Computed values

At the DFT (r2SCAN) level, NiAs-type PtSb (P63/mmc, hexagonal) shows a dω/dP of the highest-frequency phonon of 2.7 cm-1/GPa, a Grüneisen parameter of the highest-frequency mode of 2.04, a minimum mode Grüneisen parameter for frequencies at or above 50 cm-1 of 1.7 and a modulus of volume elasticity of 136 GPa.
According to DFT (r2SCAN), RuMoP (Pnma, orthorhombic) has a dω/dP of the highest-frequency phonon of 2.4 cm-1/GPa, a Grüneisen parameter of the highest-frequency mode of 1.52, a minimum mode Grüneisen parameter for frequencies at or above 50 cm-1 of 1.35 and a modulus of volume elasticity of 276 GPa.
At the DFT (r2SCAN) level, CuPr2BaO5 (P4/mbm, tetragonal) shows a dω/dP of the highest-frequency phonon of 6.0 cm-1/GPa, a Grüneisen parameter of the highest-frequency mode of 1.22, a minimum mode Grüneisen parameter for frequencies at or above 50 cm-1 of 0.78 and a modulus of volume elasticity of 131 GPa.
At the DFT (r2SCAN) level, YAu2Si2 (I4/mmm) shows a dω/dP of the highest-frequency phonon of 7.1 cm-1/GPa, a Grüneisen parameter of the highest-frequency mode of 1.86, a minimum mode Grüneisen parameter for frequencies at or above 50 cm-1 of 1.67 and a modulus of volume elasticity of 126 GPa.
According to DFT (r2SCAN), 4H-barium ruthenate (P63/mmc, hexagonal) has a dω/dP of the highest-frequency phonon of 5.9 cm-1/GPa, a Grüneisen parameter of the highest-frequency mode of 1.02 and a modulus of volume elasticity of 107 GPa.
At the r²SCAN+rVV10 level, P2TeO7 (P-1) shows a dω/dP of the highest-frequency phonon of 1.1 cm-1/GPa, a Grüneisen parameter of the highest-frequency mode of 0.03, a minimum mode Grüneisen parameter for frequencies at or above 50 cm-1 of -0.12 and a modulus of volume elasticity of 32 GPa.
At the DFT (r2SCAN) level, GdVO4 (I41/amd) shows a dω/dP of the highest-frequency phonon of 5.8 cm-1/GPa, a Grüneisen parameter of the highest-frequency mode of 0.85, a minimum mode Grüneisen parameter for frequencies at or above 50 cm-1 of -10.0 and a modulus of volume elasticity of 132 GPa. As measured, it has a bulk modulus of 114.6 GPa (powder, ultrasonic measurements).
At the r²SCAN+rVV10 level, HfTe3 (P21/m) shows a dω/dP of the highest-frequency phonon of 2.7 cm-1/GPa, a Grüneisen parameter of the highest-frequency mode of 0.50, a minimum mode Grüneisen parameter for frequencies at or above 50 cm-1 of 0.4 and a modulus of volume elasticity of 33 GPa. Experiment gives HfTe3 (P21/m) a bulk modulus of 45.3 GPa (295 K, high-pressure synchrotron powder diffraction).
At the DFT (r2SCAN) level, Zn4B6O12S (I-43m, cubic) shows a dω/dP of the highest-frequency phonon of 5.3 cm-1/GPa, a Grüneisen parameter of the highest-frequency mode of 0.94, a minimum mode Grüneisen parameter for frequencies at or above 50 cm-1 of -0.54 and a modulus of volume elasticity of 192 GPa.
At the DFT (r2SCAN) level, BiPd (P63/mmc, hexagonal) shows a dω/dP of the highest-frequency phonon of 4.4 cm-1/GPa, a Grüneisen parameter of the highest-frequency mode of 2.55, a minimum mode Grüneisen parameter for frequencies at or above 50 cm-1 of 2.3 and a modulus of volume elasticity of 100 GPa.
According to DFT (r2SCAN), orthorhombic stannous fluoride has a dω/dP of the highest-frequency phonon of -0.3 cm-1/GPa, a Grüneisen parameter of the highest-frequency mode of -0.01 and a modulus of volume elasticity of 12 GPa. When SnF2 (monoclinic, C2/c) is measured, the bulk modulus is 17.19 GPa (single crystal, 293 K, adiabatic, Hill average of single-crystal constants, ultrasonic pulse).
According to r²SCAN+U, pyrochlore Sc2Mn2O7 has a dω/dP of the highest-frequency phonon of 5.2 cm-1/GPa, a Grüneisen parameter of the highest-frequency mode of 1.50, a minimum mode Grüneisen parameter for frequencies at or above 50 cm-1 of 0.58 and a modulus of volume elasticity of 226 GPa.